Measured properties

- GaFeO3 (Pna21, 40 atoms per cell, single crystal, 295 K, single-crystal X-ray diffraction): unit cell volume (experimental) 415.5 Å³
- Cr (γ, α-Mn type, I-43m, 58 atoms per cell, X-ray diffraction): unit cell volume (experimental) 662.4 Å³
- LiCa4B3N6 (Im-3m, Z = 2, diffraction): unit cell volume (experimental) 360.2 Å³
- Ni3S2 (R32, hexagonal axes, Z = 3, X-ray powder diffraction): unit cell volume (experimental) 203.2 Å³
- ZrRuSi (P-62m, 9 atoms per cell): unit cell volume (experimental) 142.1 Å³
- CO (CO type, P213, Z = 4): unit cell volume (experimental) 178.5 Å³
- Eu2Mo2O7 (pyrochlore, Fd-3m, 88 atoms per cell): unit cell volume (experimental) 1118 Å³
- K2PdCl4 (tetragonal, P4/mmm, 7 atoms per cell): unit cell volume (experimental) 203.2 Å³
- BaS (rocksalt, Fm-3m, Z = 4, 298 K): unit cell volume (experimental) 258.5 Å³
- MnF2 (rutile, P42/mnm, Z = 2, powder, 627 K, X-ray diffraction): unit cell volume (experimental) 79.26 Å³
- K3TeF (Pm-3m, Z = 1, powder X-ray diffraction): unit cell volume (experimental) 145.1 Å³
- KSbNO3F3 (Pbca, Z = 8, diffraction): unit cell volume (experimental) 1125 Å³
- Bi2O3 (P-421c, 20 atoms per cell, diffraction): unit cell volume (experimental) 337.6 Å³
- SmH5Se2O8 (P212121, Z = 4, 293 K, diffraction): unit cell volume (experimental) 770 Å³
- Cr (Im-3m, 2 atoms per cell, synthetic): unit cell volume (experimental) 23.99 Å³
- RbNpCuS3 (Cmcm, Z = 4, 100 K, diffraction): unit cell volume (experimental) 582.1 Å³